Simulation summary

Q: What does r²SCAN+U give for iron hafnium fluoride (FeHfF6) [P-1]?
A: The density is 4.75 g/cm3 and the decomposition energy ΔE_d (compound minus competing phases) is 15 meV/atom.

Task: estimate the r2SCAN result for neodymium palladium arsenide (NdPdAs) [P63/mmc].
Answer: density 8.40 g/cm3, decomposition energy ΔE_d (compound minus competing phases) -27 meV/atom and DOS at E_F 0.28 per eV per atom

Q: What does r2SCAN give for copper vanadium telluride [Fmm2]?
A: The net magnetization is 0.00 μB/atom.

Task: estimate the r2SCAN result for CaCu3Zn2 intermetallic [Amm2].
Answer: spectral width of the hyperbolic region 0.00 eV, chroma C* 17, L* 89, redness (a*) -1, b* 17 and smallest principal value of ħω_p 5.83 eV

Task: estimate the r²SCAN+rVV10 result for CaHSeI [Pmn21].
Answer: ΔE_f -1.27 eV per atom

Q: What does WC give for Cu3GaN [Pm-3m]?
A: The calculated energy band gap is 0.00 eV.

Task: estimate the VASP (PBEsol with hybrid band edges) result for WSe2 (dopant: Nb, doping density: 10^19.8/cm³, growth: 1100 °C at anion share 0.76).
Answer: common logarithm of the number of holes per cubic centimeter 19.00, acceptor transition level relative to the VBM 0.139 eV and supersaturation expressed as a chemical potential difference -0.692 eV

Q: What does GLLB-SC give for cristobalite-type boron phosphate [I-4] (+3% biaxial strain in the (100) plane)?
A: The directionally averaged hole effective mass (harmonic mean) is 4.286 mₑ.

Task: estimate the r2SCAN result for Na2MnBr2Cl2 [Cmmm].
Answer: calculated minimum direct energy gap 3.33 eV

Q: What does PET-OMat-S (machine-learned potential) give for titanium vanadium molybdenum carbide (TiVMoC2) [R3m]?
A: The compression modulus is 225 GPa.

Q: What does r2SCAN give for Sr2Ga2B2O5(BO3)2 [P-1]?
A: The calculated energy band gap is 4.91 eV.

Q: What does PBEsol give for hexagonal diamond silicon?
A: The atomic volume is 20.0 Å³/atom.
When Si (Fd-3m) is measured, the volume is 20.02 Å³/atom (300 K, diffraction).